First-principles data

At the r²SCAN+rVV10 level, monoclinic Rb2PmPuTe4 (#10) shows a valence-band separation Ev1 − Ev2 within the VBM spin channel of 0.11 eV.
At the r2SCAN level, tetragonal Ta2Ni2Ru (#127) shows a Ta 5d PDOS at EF (states/eV/Ta atom) of 0.63, a Ni 3d PDOS at EF (states/eV/Ni atom) of 0.37 and a Ru 4d PDOS at EF (states/eV/Ru atom) of 0.52.
At the r²SCAN with HSE06 band edges level, a Hf-for-Y substitution in monoclinic YOF (#14) shows an E_ZPL (hole capture, initial charge 0) of 5.71 eV, a structural relaxation energy after a defect of charge 0 captures a hole of 1.50 eV, an average phonon energy for hole capture in charge state 0 of 57 meV, a lower bound on the HR factor for hole capture at charge 0 of 26.3 and a peak photon energy emitted if hole capture by the 0 charge state is radiative of 4.21 eV.
At the r2SCAN level, monoclinic VCoSi (#11) shows an average volume per atom of 11.9 Å^3/atom. In the lab, VCoSi (Pnma) shows a volume of 12.23 Å³/atom (293 K, diffraction).
At the r2SCAN level, Nb2BN (Cmcm) shows a DOS at the Fermi level of 0.26 per eV per atom.
According to HSE06, the (0001) face of trigonal NiSnTeO6 (#163) (top layer half a layer of Sn, then 3 O, from the bulk band edges) has an E_vac − E_VBM of 7.97 eV.
According to r2SCAN, a neutral In vacancy in KInTe2 (I4/mcm) has a net magnetic moment of the vacancy supercell relative to the pristine supercell of 1 μ_B.
At the r²SCAN with HSE06 band edges level, a C-for-O substitution in triclinic Mg2B2O5 (#2) (site multiplicity 2, Wyckoff letter i, coordinates 0.06, 0.86, 0.3) (remark: further charges may be stable) shows a zero-phonon line for electron capture in charge state 0 of 4.04 eV, a Franck–Condon relaxation energy on electron trapping by the 0 charge state of 1.53 eV, an average vibrational quantum for electron capture by a centre of charge 0 of 90 meV, a classical barrier for nonradiative electron capture in the 0 charge state of 1.03 eV, an emission peak energy for radiative electron capture in charge state 0 of 2.51 eV and a PL FWHM (300 K, electron capture, initial charge 0) of 0.90 eV.
According to r2SCAN, orthorhombic Sr2PtAu3 (#25) has an interband part of Im ε(ω) at a photon energy of 3 eV of 11 and an interband part of Im ε(ω) at a photon energy of 5 eV of 4.6.
According to r²SCAN+rVV10, monoclinic PdSiTe4 (#12) has a reflectance at 450 nm of 45 %, a reflectance at 550 nm of 56 %, a reflectance at 633 nm of 58 % and a reflectance at 650 nm of 58 %.
According to r2SCAN, tetragonal CsTcF8 (#129) has an energy above the hull (EAH) of 0.0 meV/atom, a cohesive energy of the solid of 3.64 eV per atom and a volumetric mass density of 4.06 g/cc.
According to r²SCAN+rVV10, triclinic C8H12BiCu2I5N4 (#2) has an energy above the hull (EAH) of 209 meV/atom, a cohesive energy of the solid of 4.08 eV per atom, a volumetric mass density of 3.55 g/cc and an E_form (SOC) of -0.104 eV per atom.
According to r2SCAN, hexagonal SrAg6Al4 (#187) has a real part ε1 of the complex permittivity for 633 nm light of -13 and an ε2 at 633 nm of 12.
At the r²SCAN+U level, monoclinic Sr3FeTa2O9 (#12) shows a mean-field estimate of the ordering temperature of 6.2 K and a paramagnetic Curie temperature θp of -7.9 K.
According to PBEsol, orthorhombic Ca2Ag3Au3Ga4 (#44) has a bulk elastic modulus of 88 GPa.
According to Eliashberg theory (on r²SCAN's linear response, with PBEsol's spin-orbit correction), orthorhombic TaWB2 (#38) (spin-orbit: if heavy) has a Tc from the isotropic Eliashberg equations using r2SCAN with any SOC correction applied of 2.9 K, an anisotropic Eliashberg Tc with the r2SCAN functional (incl. SOC correction, if any) of 3.0 K, a total EPC strength of 0.55, a logarithmically averaged phonon energy ħω_log of 26.1 meV, a Sommerfeld coefficient γ (r2SCAN, SOC-corrected where applicable) of 4.91 mJ/(mol K²) and a London magnetic penetration depth of the defect-free crystal (r2SCAN plus any SOC correction) of 40 nm.
According to r²SCAN+U, LiNiO2 (C2/m) has a Néel temperature of 39 K, a mean-field estimate of the ordering temperature of 51 K, a paramagnetic Curie temperature θp of -0.40 K, a width of the magnon spectrum of 41 meV, a maximum spin wave speed c_max of 7.7 km/s and a velocity of the slowest spin waves of 4.5 km/s. Experimentally, LiNiO2 (R-3m) has a Curie-Weiss temperature of 29 K (with a little nickel in lithium's place, from the magnetic susceptibility, on a powder).
According to r²SCAN+U, monoclinic Ba2SrY2Cu2PtO10 (#12) has a maximum spin moment within an atomic sphere of 0.64 μ_B.
According to r²SCAN+U, cubic LiFe5O8 (#212) has a magnetic moment of 0.36 Bohr magnetons per atom. As measured, it has a saturation moment per atom of 0.34 μB (absolute saturation, 0 K).
According to r2SCAN, Hf3SnO8 (I-42m) (remark: doubtful: the cell and its end members may not have kept one structure) has a ΔE_mix vs. P42/nmc HfO2 and P42/nmc SnO2 of -12.95 meV/atom.
At the r2SCAN level, orthorhombic Pd2RhS4 (#74) shows a real part ε1 of the complex permittivity for 633 nm light of 4.3 and an ε2 at 633 nm of 16.
At the r²SCAN+rVV10 level, monoclinic Y4AuTe2Se (#10) shows an avg. Im ε_inter for λ from 800 to 2500 nm of 20.
At the PBEsol level, InGa2Al3Sb6 (P3m1) (at 4 GPa) shows a lowest q = 0 optical phonon frequency ν_opt (minus sign if imaginary) of 23.23 cm-1.
At the r2SCAN level, monoclinic BaYBS4 (#11) shows a Ba 5p electron count per atom (filled states) of 6.0, a centroid of the occupied Ba 5p PDOS (E_VBM = 0) of -12.59 eV, an Y 4d electron count per atom (filled states) of 1.7, a B 2p electron count per atom (filled states) of 2.3, a S 3p electron count per atom (filled states) of 4.8 and a centroid of the occupied S 3p PDOS (E_VBM = 0) of -2.43 eV.
According to r2SCAN, monoclinic Li5AgS4 (#12) has an average volume per atom of 19.0 Å^3/atom.
According to r²SCAN+U, monoclinic CsCoF6 (#12) has a magnetic moment of 0.00 Bohr magnetons per atom.
At the r²SCAN+rVV10 level, monoclinic C10H10Cl2N2 (#15) shows a C 2p electron count per atom (filled states) of 2.7, a centroid of the occupied C 2p PDOS (E_VBM = 0) of -5.23 eV, a H 1s electron count per atom (filled states) of 0.6, a centroid of the occupied H 1s PDOS (E_VBM = 0) of -6.34 eV, a N 2p electron count per atom (filled states) of 3.2 and a centroid of the occupied N 2p PDOS (E_VBM = 0) of -6.78 eV.
According to PET-OMat-S (machine-learned potential), tetragonal CuIn2 (#140) (constrained to the AuIn2 lattice) (remark: doubtful: it relaxed to a cell whose proportions differ from the given one's by over 8%) has a lowest q = 0 optical phonon frequency ν_opt (minus sign if imaginary) of -40.27 cm-1.
According to r2SCAN, tetragonal MgPt5Zn4 (#123) has a DOS at the Fermi level of 0.20 per eV per atom.
According to r2SCAN, α-Bi2B8O15 has a heat capacity per unit mass at constant volume and 298 K of 0.458 kJ/(kg K).
At the r²SCAN+rVV10 level, orthorhombic LaCrTe3 (#62) shows an energy above the hull (EAH) of 0.0 meV/atom, a cohesive energy of the solid of 4.28 eV per atom, a volumetric mass density of 6.82 g/cc and an E_form (SOC) of -1.171 eV per atom.
At the r2SCAN level, the (1 1 0) face of antiperovskite Sc3SnC (top layer half a layer of Sc, then ScSnC) shows an isotropic part of the surface stress tensor (positive for tension) of 1.2 N/m.